{"formula": "amorphous hafnium silicon aluminum oxide (Si/(Hf+Si+Al) = 0.38, Al/(Hf+Si+Al) = 0.11)", "xc": "r2SCAN+rVV10", "remark": "a learned potential made the glass", "vibrational entropy (300 K) [k_B per atom]": 2.10, "zero-point energy (ZPE) [meV/atom]": 83.7}
{"formula": "Hf4MoIr3", "sg": "Fmmm", "xc": "PBEsol+DMFT", "linear specific heat coefficient γ [mJ/(mol K²)]": 7.512}
{"formula": "YSc6Hf2", "sg": "P-6m2", "xc": "DFT-r2SCAN", "E_hull [meV/atom]": 66, "E_coh [eV/atom]": 4.49, "electronic DOS g(E_F) [per eV per atom]": 0.73, "γ_band [mJ/(mol K²)]": 15.57, "ρ [g/cm3]": 5.24, "ΔE_f with SOC [eV/atom]": 0.062}
{"formula": "ZrWB2", "sg": "Amm2", "xc": "DFT-r2SCAN", "E_hull [meV/atom]": 145, "E_coh [eV/atom]": 7.16, "electronic DOS g(E_F) [per eV per atom]": 0.18, "γ_band [mJ/(mol K²)]": 1.68, "ρ [g/cm3]": 10.53, "ΔE_f with SOC [eV/atom]": -0.642}
{"formula": "Y3P2S", "sg": "P-3m1", "xc": "DFT-r2SCAN", "E_hull [meV/atom]": 11, "E_coh [eV/atom]": 5.75, "electronic DOS g(E_F) [per eV per atom]": 0.22, "γ_band [mJ/(mol K²)]": 3.12, "ρ [g/cm3]": 4.46}
{"formula": "TiGeSe", "sg": "P4/nmm", "xc": "PBEsol+DMFT", "linear specific heat coefficient γ [mJ/(mol K²)]": 1.494}
{"formula": "AgOF", "sg": "P-1", "xc": "DFT-r2SCAN", "phonon entropy S_ph(50 K) [J/(mol K)]": 21.9, "phonon entropy S_ph(100 K) [J/(mol K)]": 49.5, "phonon entropy S_ph(200 K) [J/(mol K)]": 89.1, "phonon entropy S_ph(298 K) [J/(mol K)]": 115.5, "phonon entropy S_ph(600 K) [J/(mol K)]": 164.1, "phonon entropy S_ph(1000 K) [J/(mol K)]": 201.0}
{"formula": "BeTe", "sg": "Cmc21", "xc": "DFT-PBEsol", "average linear thermal expansion coefficient at 300 K [×10⁻⁶ K⁻¹]": 7.048, "mean Gruneisen parameter ⟨γ⟩ (300 K)": 0.823, "molar heat capacity at constant pressure and 300 K [J/(mol K)]": 41.26, "standard entropy at 298.15 K [J/(mol K)]": 53.10, "observed": "BeTe (F-43m): linear thermal expansion coefficient = 7.66 10⁻⁶/K (300 K, handbook value)"}
{"formula": "Ag3TeSe", "sg": "R-3m", "xc": "r2SCAN+rVV10", "E_hull [meV/atom]": 169, "E_coh [eV/atom]": 2.87, "electronic DOS g(E_F) [per eV per atom]": 0.012, "γ_band [mJ/(mol K²)]": 0.15, "ρ [g/cm3]": 6.47, "ΔE_f with SOC [eV/atom]": 0.076}
{"formula": "La3Ni3Al2", "sg": "Pnma", "xc": "DFT-r2SCAN", "E_hull [meV/atom]": 12, "E_coh [eV/atom]": 4.57, "electronic DOS g(E_F) [per eV per atom]": 0.73, "γ_band [mJ/(mol K²)]": 13.68, "ρ [g/cm3]": 6.17}
{"formula": "ZrGe2O6", "sg": "P-31m", "xc": "DFT-r2SCAN", "phonon entropy S_ph(50 K) [J/(mol K)]": 4.5, "phonon entropy S_ph(100 K) [J/(mol K)]": 23.4, "phonon entropy S_ph(200 K) [J/(mol K)]": 79.2, "phonon entropy S_ph(298 K) [J/(mol K)]": 135.0, "phonon entropy S_ph(600 K) [J/(mol K)]": 264.6, "phonon entropy S_ph(1000 K) [J/(mol K)]": 372.6}
{"formula": "cubic CsVF3", "xc": "harmonic phonons (r2SCAN, with PBEsol+U's Born charges)", "first phonon band gap edge ratio from r2SCAN (upper/lower, 1 when there is no gap)": 1.1, "zero-point energy (ZPE) calculated with r2SCAN [meV/atom]": 41.0, "lattice vibrational entropy (r2SCAN, T = 298 K) [J/(mol K)]": 140.0, "C_v (r2SCAN, harmonic, T = 298 K) [J/(mol K)]": 112.0, "r2SCAN ω_tilt of the octahedra (imaginary shown as negative) [cm-1]": 165}
{"formula": "SrMg5P4", "sg": "P-3m1", "xc": "DFT-PBEsol", "lowest ω_opt(Γ) (< 0 if imaginary) [cm-1]": 87.99, "⟨ε_∞⟩": 8.667, "average linear thermal expansion coefficient at 300 K [×10⁻⁶ K⁻¹]": 14.23, "mean Gruneisen parameter ⟨γ⟩ (300 K)": 1.450, "molar heat capacity at constant pressure and 300 K [J/(mol K)]": 228.8, "standard entropy at 298.15 K [J/(mol K)]": 272.9}
{"formula": "LaFeGa3", "sg": "Pm-3m", "xc": "DFT-r2SCAN", "E_hull [meV/atom]": 152, "E_coh [eV/atom]": 3.84, "electronic DOS g(E_F) [per eV per atom]": 0.33, "γ_band [mJ/(mol K²)]": 3.90, "ρ [g/cm3]": 6.81}
{"formula": "Ru2AlSi", "sg": "Fm-3m", "xc": "PBEsol+DMFT", "linear specific heat coefficient γ [mJ/(mol K²)]": 4.064}
{"formula": "Ti4NiRh", "sg": "P4/mmm", "xc": "DFT-r2SCAN", "E_hull [meV/atom]": 7, "E_coh [eV/atom]": 5.27, "electronic DOS g(E_F) [per eV per atom]": 0.60, "γ_band [mJ/(mol K²)]": 8.52, "ρ [g/cm3]": 6.58}
{"formula": "Nb5Mo", "sg": "Cmmm", "case": "(010) surface, 6.8 Å film", "xc": "PBEsol+DMFT", "linear specific heat coefficient γ [mJ/(mol K²)]": 22.362}
{"formula": "SrCuGe", "sg": "I41md", "xc": "DFT-r2SCAN", "E_hull [meV/atom]": 31, "E_coh [eV/atom]": 3.64, "electronic DOS g(E_F) [per eV per atom]": 0.42, "γ_band [mJ/(mol K²)]": 3.00, "ρ [g/cm3]": 5.41}
{"formula": "a-SiAlON (30.1 at.% Si, 10 at.% Al, 29.4 at.% O and 30.6 at.% N)", "xc": "r2SCAN+rVV10", "remark": "a learned potential made the glass", "vibrational entropy (300 K) [k_B per atom]": 1.40, "zero-point energy (ZPE) [meV/atom]": 105}
{"formula": "Ti3MnFe2", "sg": "P4/mmm", "case": "at p = 2 GPa", "xc": "PBEsol+DMFT", "linear specific heat coefficient γ [mJ/(mol K²)]": 21.402}
{"formula": "Co4PtCu", "sg": "P-6", "xc": "PBEsol+DMFT", "linear specific heat coefficient γ [mJ/(mol K²)]": 140.46}
{"formula": "TiMoB4", "sg": "Immm", "xc": "DFT-r2SCAN", "E_hull [meV/atom]": 42, "E_coh [eV/atom]": 6.59, "electronic DOS g(E_F) [per eV per atom]": 0.30, "γ_band [mJ/(mol K²)]": 4.20, "ρ [g/cm3]": 6.04}
{"formula": "Nb3VW4", "sg": "P4/mmm", "xc": "DFT-r2SCAN", "E_hull [meV/atom]": 49, "E_coh [eV/atom]": 7.00, "electronic DOS g(E_F) [per eV per atom]": 0.65, "γ_band [mJ/(mol K²)]": 12.32, "ρ [g/cm3]": 13.62, "ΔE_f with SOC [eV/atom]": -0.012}
{"formula": "Sr2AgAu3Zn4", "sg": "P-4m2", "xc": "DFT-r2SCAN", "E_hull [meV/atom]": 4, "E_coh [eV/atom]": 2.74, "electronic DOS g(E_F) [per eV per atom]": 0.41, "γ_band [mJ/(mol K²)]": 9.7, "ρ [g/cm3]": 8.86, "ΔE_f with SOC [eV/atom]": -0.492}